First-principles data

1. Pb [Fm-3m], spin-orbit: if heavy: Eliashberg theory (on r2SCAN's linear response, with PBEsol's spin-orbit correction) superconducting temperature by isotropic Eliashberg theory in r2SCAN, with any correction for spin-orbit coupling 8.6 K, superconducting temperature by anisotropic Eliashberg theory in r2SCAN, with any correction for spin-orbit coupling 8.8 K, electron-phonon coupling λ 2.41, logarithmic mean energy of the phonons that couple 4.15 meV, Sommerfeld coefficient γ in r2SCAN, with any correction for spin-orbit coupling 4.22 mJ/(mol K²), London penetration depth without defects in r2SCAN, with any correction for spin-orbit coupling 42 nm [lab value: electron–phonon coupling constant 1.55 (inversion of superconducting tunnelling spectra), Sommerfeld coefficient 3.1 mJ/(mol K²) (α, A1)]
2. PdBi2 [I4/mcm], spin-orbit: if heavy: Eliashberg theory (on r2SCAN's linear response, with PBEsol's spin-orbit correction) superconducting temperature by isotropic Eliashberg theory in r2SCAN, with any correction for spin-orbit coupling 4.6 K, superconducting temperature by anisotropic Eliashberg theory in r2SCAN, with any correction for spin-orbit coupling 4.7 K, electron-phonon coupling λ 1.03, logarithmic mean energy of the phonons that couple 6.3 meV, Sommerfeld coefficient γ in r2SCAN, with any correction for spin-orbit coupling 6.80 mJ/(mol K²), London penetration depth without defects in r2SCAN, with any correction for spin-orbit coupling 70 nm [lab value: PdBi2 (alpha, monoclinic centrosymmetric, C2/m): electron–phonon coupling constant 0.54 (single crystal, by McMillan's formula, heat capacity with McMillan analysis); PdBi2 (β, I4/mmm): Sommerfeld coefficient 7.56 mJ/(mol K²) (single crystal, specific heat)]